First-principles data

## As$_4$BaPd$_2$Sr in Amm2
r²SCAN results
electric field gradient V$_{zz}$ at Ba: -1.33 ×10²¹ V/m²
asymmetry parameter of the electric field gradient at Ba: 0.52
Ba quadrupolar coupling constant C$_Q$ (absolute value): 7.60 MHz
maximum barium nuclear quadrupole resonance (NQR) frequency: 3.96 MHz
electric field gradient V$_{zz}$ at Sr: 0.91 ×10²¹ V/m²
asymmetry parameter of the electric field gradient at Sr: 0.68

## AgBaGaZn$_2$ in Imm2, under 3 GPa
PBEsol results
average volume per atom: 21 A^3/atom

## As$_2$AuPd$_7$ in I4/mmm
r²SCAN results
reflectivity (450 nm): 51 %
reflectivity (550 nm): 50 %
reflectivity (633 nm): 55 %
reflectivity (650 nm): 56 %

## UHf3N4 in R-3m
r²SCAN results
net spin moment: 0.3 μ_B/atom

## P-4m2 InGaP2(112) [zincblende (110)] on I-42d CuInSe2(110), fit 2
r²SCAN+rVV10 with dielectric-dependent hybrid r²SCAN band edges results
remark: not checked against measurements
valence band offset (InGaP$_2$ relative to CuInSe$_2$): -0.22 eV
conduction band offset (InGaP$_2$ relative to CuInSe$_2$): 0.90 eV

## wolframite-type MgWO4 in P2/c
B3LYP results
remark: the highest polar mode's
transverse optical phonon frequency at the Γ point: 872 cm-1

## NbAu$_2$(10$\bar{1}$0) [P6/mmm] on a terbium phosphate (100) [I4$_1$/amd] substrate
r²SCAN+rVV10 results
remark: this method failed a lab check: work of separation
W$_{sep}$: 1.55 J m-2

## diamond cubic Si in Fd-3m, S on Si's site next to interstitial C
HSE06 results
remark: S_Si–C_i can rearrange into a lower defect
E$_b$ (isolated defects minus complex) for $\mathrm{S_{Si}}$[1+] + $\mathrm{C_{i}}$[0] -> ($\mathrm{S_{Si}}$–$\mathrm{C_{i}}$)[1+]: 2.00 eV

## SnSe3 in P1
r²SCAN+rVV10 results
calculated smallest direct band-gap energy E$_g$,dir: 0.22 eV

## Ca$_3$BiN(110) [Pm$\bar{3}$m] on a titanium cobalt antimonide (110) [F$\bar{4}$3m] substrate
r²SCAN+rVV10 results
W$_{sep}$: 1.24 J m-2
minimum distance across the interface d$_{min}$: 1.87 Å
dipole potential step across the interface: -2.39 eV

## BrScTe in C2/m
LDA results
E$_f$: -1.5 eV per atom

## AgIn$_5$Se$_8$ in P$\bar{4}$2m
HSE06+SOC results
thermopower S (undoped, T = 900 K): -476 uV/K

## Co$_9$MoV$_2$ in R3m
r²SCAN+SOC results
magnetic anisotropy energy (MAE): -0.014 meV per magnetic atom
spin magnetisation: 0.42 T

## H$_2$O$_5$V$_2$ in C2/m, +1.2% equibiaxial strain in (001)
r²SCAN results
unit-cell edge length a: 12.12 Å
unit cell dimension b: 2.911 Å
lattice parameter c: 4.829 Å
calculated density: 3.592 g/cm3
average nearest-neighbor distance ⟨d$_{NN}$⟩: 1.388 Å
shortest center-to-vertex distance in the O coordination polyhedron: 1.011 Å
experimental value: H2O5V2 (C2/m): a = 12.208, b = 2.997, c = 4.84 Å (nanostructure, powder X-ray diffraction, on the paper's own axes)

## Ti4ZnSnN2 in P-6m2
r²SCAN results
per-atom electron population of the occupied Sn(5p) states: 2.9
occupied Sn 5p band center relative to the Fermi level: -4.22 eV
per-atom electron population of the occupied N(2p) states: 4.1
occupied N 2p band center relative to the Fermi level: -5.64 eV

## F$_6$Na$_4$Sr in R$\bar{3}$c
r²SCAN results
distance to the convex hull: 225 meV/atom
atomisation energy per atom: 4.11 eV per atom
calculated density: 2.51 g/cm3

## CSi in C2/m
PBEsol results
average volume per atom: 11 A^3/atom
experimental value: CSi (R3m): volume 10.35 Å³/atom (diffraction)

## Sc$_2$Se$_2$Te in Immm
r²SCAN+rVV10 results
remark: doubtful: it includes the strain energy of another functional's geometry
E$_f$: -1.8 eV per atom

## Cd$_2$CuO$_8$P$_2$ in P$\bar{1}$, (011)-oriented surface, outermost layer Cd, subsurface O, from the bulk band edges
HSE06 results
surface electron affinity: 3.3 eV

## Mg$_x$Zn$_{1-x}$Se (x = 0.489) in F$\bar{4}$3m, random alloy
r²SCAN+rVV10 results
mixing enthalpy ΔH$_{mix}$: 13.9 meV/atom
interaction parameter Ω: 0.111 eV per shared site
calculated density: 4.27 g/cm3
deviation from Vegard's law, (V − V$_{Vegard}$)/V$_{Vegard}$: 0.0 %

## BiCTi$_6$ in R$\bar{3}$m
r²SCAN results
electric field gradient V$_{zz}$ at Bi: 22.0 ×10²¹ V/m²
asymmetry parameter of the electric field gradient at Bi: 0.00
Bi quadrupolar coupling constant C$_Q$ (absolute value): 224 MHz
maximum bismuth nuclear quadrupole resonance (NQR) frequency: 37.4 MHz

## Na2PrAsSeS3 in P21
r²SCAN+rVV10 results
E$_f$: -1.3 eV per atom

## ZnAlPSe in R3m, electrons
HSE06+SOC results
absolute Seebeck coefficient S(T = 600 K) at doping level N = 1e+18 cm⁻³: -562 uV/K
absolute Seebeck coefficient S(T = 600 K) at doping level N = 1e+19 cm⁻³: -366 uV/K
absolute Seebeck coefficient S(T = 600 K) at doping level N = 1e+20 cm⁻³: -181 uV/K
absolute Seebeck coefficient S(T = 600 K) at doping level N = 1e+21 cm⁻³: -68 uV/K

## Cl$_7$Cs$_4$Np in C2/m
HSE06 results
calculated E$_{gap}$: 3.8 eV